CdReO4I (space group C2/m)
functional: HSE06
theoretical E_gap: 2.99 eV

Fm3̄m SrCl₂(111) on Cmc2₁ Si₂N₂O(010)
functional: r²SCAN+rVV10 with HSE06 band edges
valence band step from Si₂N₂O to SrCl₂: -0.171 eV
conduction band step from Si₂N₂O to SrCl₂: -0.175 eV

monoclinic Mg₂Au₆Sn (space group No. 12)
functional: r²SCAN
reflectance at 450 nm: 65 %
reflectance at 550 nm: 69 %
reflectance at 633 nm: 72 %
reflectance at 650 nm: 72 %

BaRhH3 (space group C2221)
functional: r²SCAN shifted to the HSE06 gap
refractive index at 589 nm for light polarized along a: 3.36
index of refraction for b-polarized light (589 nm): 2.66
nc(589 nm): 3.12

triclinic C₂₈H₃₀N₄O₂S₂ (space group No. 2)
functional: r²SCAN+rVV10 shifted to the HSE06 gap
refractive index at 589 nm in a direction 32° from the b axis: 0.30
refractive index at 589 nm in a direction 25° from the a axis: 1.63
n (λ = 589 nm, E at 27° to c): 2.29

tetragonal Sc₅InGa₂ (space group No. 140)
functional: r²SCAN
N_3d(EF) of Sc in states/(eV·Sc atom): 0.73
N_5s(EF) of In in states/(eV·In atom): 0.005
N_5p(EF) of In in states/(eV·In atom): 0.082
N_4s(EF) of Ga in states/(eV·Ga atom): 0.016
N_4p(EF) of Ga in states/(eV·Ga atom): 0.19

monoclinic Cs₂BaCu₂Cl₆ (space group No. 12)
functional: HSE06
theoretical E_gap: 4.18 eV

beta-GaSe
functional: r²SCAN and r²SCAN+rVV10
electronic dielectric constant: 6.78
ionic contribution to the dielectric constant: 2.07
refractive index n: 2.60
double refraction: 0.343
below-gap reflectance: 0.198
high-frequency polarizability α∞: 7.73 Å³ per formula unit
measured: electronic permittivity 5.76 (hexagonal, along c); GaSe (phase not stated): refractive index 3 (at 514 nm), size of the birefringence 0.35 (at 1000 nm, approximate value)

rhombohedral ordered Ba₀.₅Ca₀.₅F (space group No. 166), +1.6% [112̄0] uniaxial strain, lateral dimensions fixed
functional: PBEsol
frequency of the lowest Γ-point optical mode (negative values denote imaginary frequencies): 104.4 cm-1

orthorhombic CaB₄S₇ (space group No. 31)
functional: HSE06
theoretical E_gap: 3.77 eV

CaTiTa(PO4)3 (space group R3c)
functional: HSE06
largest magnitude of the magnetisation integrated over one Ti-centred atomic sphere: 0.70 μ_B
largest magnitude of the magnetisation integrated over one Ta-centred atomic sphere: 0.40 μ_B

AuCl3 (space group P21/c), +1.5% biaxial strain in the (001) plane
functional: r²SCAN+D3(BJ)
lattice parameter a: 6.572 Å
lattice parameter c: 6.276 Å
mass per unit volume: 4.794 g/cm³
mean nearest-neighbour distance: 2.283 Å
distance from chlorine to the closest atom in its first coordination shell: 2.257 Å
longest center-to-vertex distance in the Cl coordination polyhedron: 2.356 Å
measured: AuCl3 (P21/c): a = 6.57, b = 11.04, c = 6.44 Å (X-ray cell quoted from Acta Cryst. 11, on the paper's own axes); unstrained AuCl3 (P21/c): density 4.67 g/cm³

monoclinic K₄Bi₂S (space group No. 12)
functional: r²SCAN+rVV10
volume per atom: 34.1 A^3/atom

orthorhombic Sc₃NiCu₂ (space group No. 65), +3% biaxial strain parallel to (001), zero out-of-plane strain
functional: r²SCAN
frequency of the lowest Γ-point optical mode (negative values denote imaginary frequencies): 41.28 cm-1

hexagonal Ba₃As₂P (space group No. 189), 300 K
functional: r²SCAN+rVV10
lattice component of thermal conductivity (κl): 2.6 W m-1 K-1
κL (isotopically pure): 2.6 W m-1 K-1
phonon thermal conductivity for a grain size of 100 nm: 1.8 W m-1 K-1
phonon thermal diffusivity: 2.2 mm²/s
CV per unit volume: 1.15 MJ/(m³ K)
heat-capacity-weighted anharmonic linewidth (% of frequency): 1.9

a-SiO₂/RhSb interface
functional: r²SCAN with HSE06 band edges
remark: a learned potential made the glass; doubtful
hole barrier height: 4.76 eV

triclinic Zn₃(BO₃)₂ (space group No. 2)
functional: r²SCAN
electron effective mass m*: 0.46 m_e

orthorhombic AlB₃O₆ (space group No. 62)
functional: HSE06
theoretical E_gap: 7.47 eV

(010) triclinic LiC₂HO₂ surface (space group No. 2), 14.1-Å-thick slab
functional: PBEsol
CBM depth below vacuum: 3.33 eV

CaLaMg2Sn2 (space group P-3m1)
functional: r²SCAN
interband part of Im ε(ω) at a photon energy of 0.5 eV: 10
interband part of Im ε(ω) at a photon energy of 0.75 eV: 22
interband part of Im ε(ω) at a photon energy of 1 eV: 18
interband part of Im ε(ω) at a photon energy of 1.25 eV: 19
interband part of Im ε(ω) at a photon energy of 1.5 eV: 20
interband part of Im ε(ω) at a photon energy of 2 eV: 19

Hf3TiN4 (space group Pm-3m), dilute Cu solute
functional: r²SCAN
remark: it replaces Ti
enthalpy of solution at saturation: 0.98 eV
misfit volume ΔV: 0.5 Å³ per solute atom

orthorhombic TiNi₅ (space group No. 65)
functional: SOGGA
frequency of the lowest Γ-point optical mode (negative values denote imaginary frequencies): 191.9 cm-1

hexagonal TbGa₂ (space group No. 191)
functional: r²SCAN
plasma frequency: 4.84 eV
Fermi velocity vF (rms): 7.14 ×10⁵ m/s
product of electrical resistivity ρ and carrier mean free path λ: 15.5 ×10⁻¹⁶ Ω m²
minimum plasma energy ħω_p: 4.29 eV
ωp,max: 5.10 eV
ρ0λ along the best axis: 14.4 ×10⁻¹⁶ Ω m²

ZrIrCu4 (space group F-43m)
functional: r²SCAN
bare Drude plasma energy: 3.44 eV
ħω of the lowest plasmon: 15.31 eV
solar absorptance of an opaque sample: 42 %
daylight transmission at 10 nm thickness: 18 %
⟨ε2^inter⟩ (800–2500 nm): 40